Calculated properties

Within PET-OMat-S (machine-learned potential), GaAl6BN8 (P-4m2) is found to have a frequency of the lowest Γ-point optical mode (negative values denote imaginary frequencies) of 196.7 cm^-1, a mean κ_lat (T = 300 K) of 52.94 W/m·K, a phonon thermal conductivity perpendicular to the c-axis at 300 K of 52.66 W/m·K, a κph ∥ c at 300 K of 53.51 W/m·K and an isotropic average of the lattice thermal conductivity tensor at 300 K in the absence of isotopic disorder of 54.29 W/m·K. Ti6AgSn (P-6m2) was studied in GGA-PBEsol, where its frequency of the lowest Γ-point optical mode (negative values denote imaginary frequencies) equals 92.68 cm^-1. Al4NPAs2 (P-42m) (+1% biaxial strain in the (001) plane) was studied in PET-MAD-S 1.6 (machine-learned potential), where its frequency of the lowest Γ-point optical mode (negative values denote imaginary frequencies) equals 123.1 cm^-1. In experiments on TaFeSb (F-43m), the thermal conductivity is 8.8 W/(m K) (polycrystal, 295 K, laser flash). half-Heusler TaFeSb (F-43m) was studied in GGA-PBEsol, where its frequency of the lowest Γ-point optical mode (negative values denote imaginary frequencies) equals 184.2 cm^-1, its relative permittivity εr (electronic contribution, averaged over directions) equals 20.99, its mean κ_lat (T = 300 K) equals 29.40 W/m·K, its isotropic average of the lattice thermal conductivity tensor at 300 K in the absence of isotopic disorder equals 29.64 W/m·K, its isotropically averaged refractive index n(λ → ∞) equals 4.581 and its optical anisotropy Δn (ne − no) equals 0.000. Experimentally, PtS2 (P-3m1) has a thermal conductivity of 85.6 W/(m K) (film, 4 nm, in the basal plane, 295 K, optothermal Raman). PtS2 (P63mc) was studied in rVV10, where its frequency of the lowest Γ-point optical mode (negative values denote imaginary frequencies) equals 27.49 cm^-1, its mean κ_lat (T = 300 K) equals 71.77 W/m·K, its phonon thermal conductivity perpendicular to the c-axis at 300 K equals 105.9 W/m·K and its isotropic average of the lattice thermal conductivity tensor at 300 K in the absence of isotopic disorder equals 74.82 W/m·K. Pt2SeS (Fmmm) was studied in rev-vdW-DF2, where its frequency of the lowest Γ-point optical mode (negative values denote imaginary frequencies) equals 62.27 cm^-1. In2Al2P3As (P-4m2) was studied in PBEsol+D3(BJ), where its frequency of the lowest Γ-point optical mode (negative values denote imaginary frequencies) equals 45.87 cm^-1. Within WC, K2ScCl5 (P4/mmm) is found to have a frequency of the lowest Γ-point optical mode (negative values denote imaginary frequencies) of -28.71 cm^-1. Within GGA-PBEsol, the lithium niobium oxide Li3NbO4 (I-42m) is found to have a frequency of the lowest Γ-point optical mode (negative values denote imaginary frequencies) of 245.5 cm^-1, a relative permittivity εr (electronic contribution, averaged over directions) of 3.230, an isotropically averaged refractive index n(λ → ∞) of 1.797 and an optical anisotropy Δn (ne − no) of -0.013. Ta3In intermetallic (Pm-3n) (at 6 GPa) was studied in DFT-LDA (remark: doubtful), where its frequency of the lowest Γ-point optical mode (negative values denote imaginary frequencies) equals 62.93 cm^-1. AlSiTe3 (C2/m) (+1.5% biaxial strain in the (001) plane) was studied in r²SCAN+rVV10, where its frequency of the lowest Γ-point optical mode (negative values denote imaginary frequencies) equals 65.83 cm^-1. CrNi2Ag (P4/mmm) (at 5 GPa) was studied in r²SCAN, where its frequency of the lowest Γ-point optical mode (negative values denote imaginary frequencies) equals 107.9 cm^-1.